Simulation summary

formula & symmetry & system & functional & volume [Å³/atom] & observed \\
\hline
Fe$_{2}$O$_{3}$·5H$_{2}$O & #5 & - & r2SCAN+U+rVV10 & 8.8 & - \\
InAlBSb$_{3}$ & #8 & - & PET-OMat-S (machine-learned potential) & 28.1 & - \\
Mg$_{3}$CdF$_{8}$ & #65 & under biaxial strain of +1.5% in the (100) plane & PET-OMat-S (machine-learned potential) & 12.8 & - \\
Ir7Rh & Fm-3m & - & GFN1-xTB (tight binding) & 15.1 & - \\
BaIn$_{2}$ZrF$_{8}$ & #10 & - & r2SCAN meta-GGA & 18.8 & - \\
TaMo & #11 & - & r2SCAN meta-GGA & 16.7 & - \\
LaSn & #65 & - & r2SCAN meta-GGA & 30.0 & - \\
Y$_{6}$NbO$_{12}$ & #148 & - & r2SCAN meta-GGA & 13.5 & - \\
Ti$_{4}$Co$_{2}$AgIn$_{4}$ & #10 & under biaxial strain of +2.4% in the (001) plane & r2SCAN meta-GGA & 18.1 & - \\
BiNiFeSbS2 & P21 & - & r2SCAN+rVV10 & 18.2 & - \\
Zn6HgSe3Te4 & R3m & - & HISS & 26.8 & - \\
antifluorite Li2Te & Fm-3m & - & optB88-vdW & 22.9 & volume 22.93 Å³/atom (diffraction) \\
NiPt & #47 & - & r2SCAN meta-GGA & 13.2 & - \\
Ba2ScSbO6 & Fm-3m & - & DFT (PBEsol) & 13.7 & - \\
LuOs$_{2}$Si$_{2}$ & #139 & - & r2SCAN meta-GGA & 16.3 & - \\
BaRuAs & #129 & - & MACE-MPA-0 (machine-learned potential) & 28.9 & - \\
Nd$_{2}$CN$_{2}$O$_{2}$ & #164 & - & MACE-MPA-0 (machine-learned potential) & 15.8 & - \\
RbOsH2Br8 & P-1 & - & r2SCAN+rVV10 & 27.2 & - \\
SrYMn$_{2}$O$_{6}$ & #31 & - & r2SCAN+U & 11.2 & - \\
Mg$_{2}$ZnGa$_{5}$ & #65 & - & HISS+SOC & 17.7 & - \\
CdHg$_{2}$S$_{2}$Se & #160 & - & PET-OMAD-S (machine-learned potential) & 26.2 & - \\
cubic antiperovskite Mg$_{3}$NP & - & - & HSE06 hybrid DFT & 14.2 & - \\
FeMo$_{5}$Ge$_{2}$ & #115 & - & r2SCAN meta-GGA & 14.7 & - \\
C$_{8}$H$_{14}$F$_{3}$PS & #2 & - & r2SCAN+rVV10 & 9.6 & - \\
LaNi$_{2}$As$_{2}$ & #164 & - & r2SCAN meta-GGA & 18.9 & - \\
Na$_{4}$Mn$_{3}$TiS$_{8}$ & #166 & - & r2SCAN meta-GGA & 18.6 & - \\
AlHf$_{3}$N$_{2}$ & #194 & - & r2SCAN meta-GGA & 14.2 & - \\
Hg0.257Mg0.743Te & F-43m & random alloy & r2SCAN+rVV10 & 33.7 & - \\
HfTa2Co2CuInSn2 & Amm2 & - & r2SCAN meta-GGA & 16.8 & - \\
KAgO$_{2}$ & #63 & - & SevenNet-l3i5 (machine-learned potential) & 20.2 & - \\
TiRh$_{2}$Cu & #123 & - & r2SCAN meta-GGA & 13.4 & - \\
tetragonal ZnB2O4 & #82 & - & r2SCAN meta-GGA & 8.3 & - \\